Computed values

formula & space group & case & theory & remark & result & expt. \\
\hline
CuMnO2 & C2/m, No. 12 & - & hybrid DFT (HSE06) & - & largest magnitude of the magnetisation integrated over one Mn-centred atomic sphere 3.36 Bohr magnetons & ordered moment = 3.03 μB (for Mn, roughly, at 4 K, by neutron diffraction, on a powder) \\
BrPSi & Pmn21, No. 31 & - & r2SCAN+rVV10 & - & formation energy per atom -0.46 eV/atom & - \\
Ga2HfSc & Amm2, No. 38 & - & DFT (r2SCAN) & - & calculated band gap 0.00 eV & - \\
tin selenohypodiphosphate (Sn2P2Se6) & P21/c, No. 14 & Cl on the Se site, site 4e at 0.1 0.19 0.94 & r2SCAN+rVV10 with HSE06 band edges & further charges may be stable & (1-/1+) CTL above the VBM 0.93 eV; (1-/1+) CTL below the CBM 0.78 eV & - \\
La4RhSn & C2/c, No. 15 & - & DFT (r2SCAN) & - & reflectivity for light of wavelength 450 nm 49 %; reflectivity for light of wavelength 550 nm 53 %; reflectivity for light of wavelength 633 nm 56 %; reflectivity for light of wavelength 650 nm 56 % & - \\
MgIn3 & Pm-3m & - & DFT (r2SCAN) & - & electron–phonon mass-enhancement parameter λ 0.58; share of the total EPC constant due to the three lowest-frequency phonon branches 42 %; critical temperature for superconductivity 1.1 K; T_c^aniso 1.1 K; McMillan T_c 1.3 K; superconducting transition temperature from the Allen–Dynes formula 1.3 K & - \\
Br5La4P & C2/m, No. 12 & - & hybrid DFT (HSE06) & - & calculated band gap 0.00 eV & - \\
R-3m Bi3Se4(0001) on Ibam SiSe2(100) & - & - & r2SCAN+rVV10 with HSE06 band edges & this method failed a lab check: a barrier's change between two metals on one substrate & n-type barrier height 1.01 eV; p-type barrier height 1.65 eV & - \\
Mn2Ni9As & P4/mmm & - & DFT (r2SCAN) & - & elastic shear modulus 90.0 GPa; Young's modulus of elasticity 233 GPa; Poisson's coefficient ν 0.29; ρ 8.81 g/cm^3; bulk modulus of elasticity 189 GPa; universal anisotropy factor A_U 0.75 & - \\
HfTe3(001)/BaZrO3(100) interface & - & - & r2SCAN+rVV10 & this method failed a lab check: work of separation & work of separation 0.45 J/m² & - \\
BiOSc2 & P4/nmm, No. 129 & - & Eliashberg theory (on r2SCAN's linear response, with PBEsol's spin-orbit correction) & - & electron–phonon coupling constant times mean square phonon energy (r2SCAN, including any spin–orbit correction) 273 meV²; logarithmic average phonon frequency ω_log 17.8 meV & - \\
Fe2Nb5Se20V & Pm, No. 6 & - & r2SCAN+rVV10 & - & exfoliation energy per unit area 24.0 meV/Å^2; energy of exfoliation 63 meV/atom; monolayer DOS at E_F 0.26 per eV per atom; vacuum level difference between the two sides of the monolayer 0.07 eV; M_tot (monolayer) 3.81 μB per formula unit & - \\
Bi2NiO8Pt & P2/m, No. 10 & - & hybrid DFT (HSE06) & - & calculated band gap 0.88 eV & - \\
AuBaSn & Imm2, No. 44 & - & DFT (r2SCAN) & - & imaginary dielectric function ε_2 (interband only) at 3 eV 12; imaginary dielectric function ε_2 (interband only) at 5 eV 5.2 & - \\
AuCu2S4Sb & I-42m, No. 121 & +2% uniaxial strain along [001] & HSEsol & - & volume 20.2 Å³ per atom & - \\
C5N3Zr8 & R-3m, No. 166 & (0001) surface, half a layer of Zr termination above 4 C and, on the other side, half a layer of Zr termination above CN3 & DFT (r2SCAN) & - & surface energy γ̄ (mean of top and bottom surfaces) 3.59 J/m²; average tensile surface stress (τ_11 + τ_22)/2 -0.2 N/m & - \\
Ca2PdPt3Sn4 & P-4m2, No. 115 & - & DFT (r2SCAN) & - & D(E_F) 0.41 per eV per atom & - \\
MgO4Ti2 & P1, No. 1 & - & r2SCAN+U & - & 24 component of the elastic stiffness tensor in Voigt notation -3.8 GPa; 25 component of the elastic stiffness tensor in Voigt notation -0.2 GPa; 26 component of the elastic stiffness tensor in Voigt notation 0.7 GPa; 34 component of the elastic stiffness tensor in Voigt notation -4.9 GPa; 35 component of the elastic stiffness tensor in Voigt notation 0.7 GPa; 36 component of the elastic stiffness tensor in Voigt notation 0.0 GPa & - \\
IO4PPb2 & P21/c, No. 14 & - & DFT (r2SCAN) & - & number of electrons in occupied 2p states per O atom 5.0; O 2p-band center vs. VBM (occupied states) -3.38 eV; number of electrons in occupied 5p states per I atom 5.4; I 5p-band center vs. VBM (occupied states) -0.79 eV & - \\
HfO6Si2 & C2/c, No. 15 & at 600 K & DFT (r2SCAN) & - & lattice contribution to the thermal conductivity 5.1 W/(m·K); isotopically pure κ_ph 5.1 W/(m·K); lattice thermal conductivity of a polycrystal with 100 nm grains 3.9 W/(m·K); phonon thermal diffusivity 1.8 mm²/s; constant-volume heat capacity 2.82 MJ/(m³ K); heat-capacity-weighted anharmonic linewidth (% of frequency) 2.5 & - \\
Ag2HgSe2SnTe2 & Fmm2, No. 42 & - & r2SCAN + SOC & The undoped crystal's own electrons and holes change the coefficient by 10 μV/K or more up to 10¹⁹ per cm³ at 300 K, up to 10²⁰ at 600 K and up to 10²⁰ at 900 K, and the second set's often at heavier doping and lower temperature too. Those values, of which some even have their sign reversed, hang on the overlap, and on giving electrons and holes the same relaxation time. r2SCAN can close a real gap. HSE06 gives these bands a gap of 0.12 eV & σ_aa/τ at zero doping and T = 300 K 1.7 ×10¹⁸ per Ω m s; σ_aa/τ at zero doping and T = 600 K 4.8 ×10¹⁸ per Ω m s; σ_aa/τ at zero doping and T = 900 K 9.4 ×10¹⁸ per Ω m s; intrinsic b-axis conductivity per unit relaxation time (σ_b/τ) at T = 300 K 0.82 ×10¹⁸ per Ω m s; intrinsic b-axis conductivity per unit relaxation time (σ_b/τ) at T = 600 K 2.3 ×10¹⁸ per Ω m s; intrinsic b-axis conductivity per unit relaxation time (σ_b/τ) at T = 900 K 4.3 ×10¹⁸ per Ω m s & - \\
Cu2ZnGeSe3Te & Cm & on the lattice of Cu2CdGeSe3Te & vdW-DF & - & density of states N(E) averaged over approximately E_F ± 0.2 eV 0.071 states/eV per atom & - \\
Cl6Fe2Tl & P-31m, No. 162 & - & DFT (r2SCAN) & - & volume 27.2 Å³ per atom & - \\
InBr & Cmcm & - & r2SCAN+rVV10 & - & elastic shear modulus 9.7 GPa; Young's modulus of elasticity 25.2 GPa; Poisson's coefficient ν 0.30; ρ 5.20 g/cm^3; bulk modulus of elasticity 21.3 GPa; universal anisotropy factor A_U 1.5 & density = 4.96 g/cm³ (orthorhombic) \\
InAl3Sb4 & Pmm2 & - & DFT (r2SCAN) & without LO-TO splitting & highest Γ-point phonon frequency 330 cm⁻¹ & - \\
AlAsGaP & R3m, No. 160 & - & DFT (r2SCAN) & - & phononic thermal conductivity κ_ph parallel to the crystallographic a axis at 300 K from the BTE at the r2SCAN level 51.76 W/(m·K); r2SCAN lattice thermal conductivity κ_L in the b direction at 300 K from the phonon Boltzmann equation 51.76 W/(m·K); phonon thermal conductivity along the c axis at 300 K from r2SCAN Boltzmann transport calculations 45.46 W/(m·K); r2SCAN BTE mean free path Λ_50 at 50% thermal conductivity accumulation at 300 K 283.8 nm; isotropic average of the lattice thermal conductivity tensor at 300 K without isotopic disorder (phonon Boltzmann equation, r2SCAN meta-GGA) 51.03 W/(m·K); four-phonon scattering fraction for heat-carrying modes at 300 K from the Boltzmann transport equation with r2SCAN 8.0 % & - \\
CuMnAs(110)/CaO2H2(0001) interface & - & - & r2SCAN+rVV10 & this method failed a lab check: work of separation & work of separation 0.461 J/m² & - \\
As2SO6 & P21212 & electrons & HSE06 + SOC & - & absolute Seebeck coefficient S(T = 600 K) at doping level N = 1e+18 cm⁻³ -755 μV/K; absolute Seebeck coefficient S(T = 600 K) at doping level N = 1e+19 cm⁻³ -557 μV/K; absolute Seebeck coefficient S(T = 600 K) at doping level N = 1e+20 cm⁻³ -361 μV/K; absolute Seebeck coefficient S(T = 600 K) at doping level N = 1e+21 cm⁻³ -181 μV/K & - \\
Co4SnZr & F-43m, No. 216 & - & MACE-MPA-0 (machine-learned potential) & - & longitudinal sound velocity v_l (polycrystalline) 5.138 km/s; polycrystalline shear wave velocity 2.464 km/s; θ_D from elastic constants 345.0 K & - \\
Au2La4PtRh & P2/m, No. 10 & - & DFT (r2SCAN) & - & lightness (L*) 82; a* (CIELAB colour) 9; b* (CIELAB color) 24; C*_ab 25 & - \\
SrMnRhO6 & P312 & - & DFT (r2SCAN) & - & average vibrational frequency of the strontium atoms 120 cm⁻¹; average vibrational frequency of the manganese atoms 304 cm⁻¹; average vibrational frequency of the rhodium atoms 261 cm⁻¹; average vibrational frequency of the oxygen atoms 434 cm⁻¹ & - \\
tin dioxide (SnO2) & C2/m, No. 12 & - & DFT (r2SCAN) & - & volume 12.5 Å³ per atom & SnO2 (P42/mnm): volume = 11.91 Å³/atom (diffraction) \\